[HSE] Ta₂NbC₂Si (space group I4mm, No. 107): mean atomic volume = 13.9 Å^3/atom
[PBE+D3] osmium digermanide (space group C2/m, No. 12): mean atomic volume = 15.6 Å^3/atom
[r²SCAN] Cu₂Hg₀.₅Fe₀.₅GeS₄ (space group I4̄2m, No. 121), random solid solution: mean atomic volume = 19.1 Å^3/atom
[HSE] Al2VO5 (space group Cmcm): mean atomic volume = 10.0 Å^3/atom
[MACE-MPA-0+D3(BJ) (machine-learned potential)] VHf₂Pt₂S₁₀ (space group P3̄m1, No. 164): mean atomic volume = 19.1 Å^3/atom
[r²SCAN+rVV10] Zr₂TiPdTe₈ (space group Pm, No. 6): mean atomic volume = 29.0 Å^3/atom
[r²SCAN] Sr₃Sc₂MoO₉ (space group C2/m, No. 12): mean atomic volume = 13.0 Å^3/atom
[r²SCAN+rVV10] K₂NaCdBr₅ (space group Cmc2₁, No. 36): mean atomic volume = 30.3 Å^3/atom
[LDA] ordered Ge₁.₅Si₁.₅C (space group Pmm2, No. 25), at 3 GPa: mean atomic volume = 15.2 Å^3/atom
[r²SCAN] Sr₂AlIrS₅ (space group Pnma, No. 62): mean atomic volume = 21.9 Å^3/atom
[r²SCAN] Ti₅MoPt₄ (space group P4/mmm, No. 123): mean atomic volume = 15.7 Å^3/atom
[GFN1-xTB (tight binding)] 2H-tungsten(IV) selenide (space group P6₃/mmc, No. 194), at 0.5 GPa: mean atomic volume = 18.7 Å^3/atom; vs experimental value: WSe2 (P63/mmc) at ambient pressure: volume = 20.15 Å³/atom (diffraction)